3R-LiTiS$_{2}$ (R$\bar{3}$m); r2SCAN; computed bandgap 0.00 eV
Zn$_{18}$W$_{17}$MoN$_{36}$ (P$\bar{6}$m2); HSE06; computed bandgap 0.96 eV
Ba$_{2}$SbO$_{2}$SI (P2$_{1}$/m); HSE06; computed bandgap 3.48 eV
Ca$_{3}$BN$_{3}$ (P4/mmm); HSE06; computed bandgap 1.35 eV
α-GeSe (Pnma), (001) biaxial strain, ε = -1.5%; PBEsol0; computed bandgap 1.94 eV [measured: unstrained GeSe (orthorhombic, Pnma): band gap = 1.16 eV]
Co$_{2}$Rh$_{4}$Ni$_{5}$ (P$\bar{1}$); PBEsol+DMFT; computed bandgap 0.00 eV
Hf$_{2}$SnS$_{6}$ (P$\bar{3}$m1); r²SCAN+rVV10; computed bandgap 1.36 eV
Fe$_{2}$Pt$_{9}$Ag (P4/mmm); r2SCAN; computed bandgap 0.00 eV
CuAuSe$_{2}$ (C2/m); HSE06; computed bandgap 0.00 eV
trigonal Se (P3$_{1}$21); GW (G₀W₀@r²SCAN); computed bandgap 1.66 eV [measured: band gap = 1.8 eV (hexagonal selenium, quoted experimental value)]
CaMg$_{5}$Sn$_{6}$ (C2/m), (010)-oriented surface, film 7.2 angstroms in thickness; HSE06; computed bandgap 0.00 eV
C$_{8}$H$_{12}$CuN$_{6}$O$_{8}$ (P2$_{1}$/c); HSE06; computed bandgap 4.37 eV
BaPdF$_{5}$ (C2/c); r2SCAN; computed bandgap 1.21 eV
MgFeSiO$_{4}$ (Pnma); r²SCAN+U; computed bandgap 2.98 eV
ordered MoS$_{0.5}$Te$_{1.5}$ (P$\bar{3}$m1), under biaxial strain of -3% in the (0001) plane, other dimensions fixed; r²SCAN+rVV10; computed bandgap 0.00 eV
NaAg2LuF8 (I422); HSE06; computed bandgap 3.19 eV
RbSnH (P2$_{1}$/m); rev-vdW-DF2; computed bandgap 0.49 eV
BaNb2O6 (C2/m), -0.8% uniaxial strain along [001]; HLE17; computed bandgap 3.76 eV [measured: unstrained BaNb2O6 (C2221): band gap = 3.84 eV (powder, diffuse reflectance)]
N$_{6}$Rb$_{2}$Re$_{2}$Th (C2/m, #12); HSE06; computed bandgap 2.14 eV
half-Heusler MgAgAs; HSE06; computed bandgap 0.16 eV
TlAgV$_{2}$O$_{6}$ (C2/c); HSE06; computed bandgap 3.57 eV
Li$_{2}$Ta$_{4}$O$_{11}$ (R$\bar{3}$c); HSE06; computed bandgap 5.02 eV
La$_{4}$N$_{2}$S$_{3}$ (C2/m); HSE06; computed bandgap 2.17 eV
CuScSe$_{2}$ (C2/m); r2SCAN; computed bandgap 0.90 eV
CsMg$_{2}$Hg$_{2}$As$_{3}$ (P$\bar{4}$m2); HSE06; computed bandgap 0.89 eV
Li$_{2}$HgSnS$_{2}$Te$_{2}$ (Fmm2); r2SCAN; computed bandgap 0.63 eV
MgCu$_{2}$F$_{12}$ (P$\bar{4}$m2), at p = 0.5 GPa; PBE0; computed bandgap 2.31 eV
Ba$_{2}$FeO$_{4}$ (Pnma); HSE06; computed bandgap 2.46 eV
CaLa2RhO6 (P21/c); HSE06; computed bandgap 1.66 eV
BaYAuTe$_{3}$ (Cmcm); HSE06; computed bandgap 1.18 eV
ScGa$_{2}$YN$_{4}$ (Pmm2); HSE06; computed bandgap 2.46 eV
CsLiZnCl4 (P21/m); HSE06; computed bandgap 5.85 eV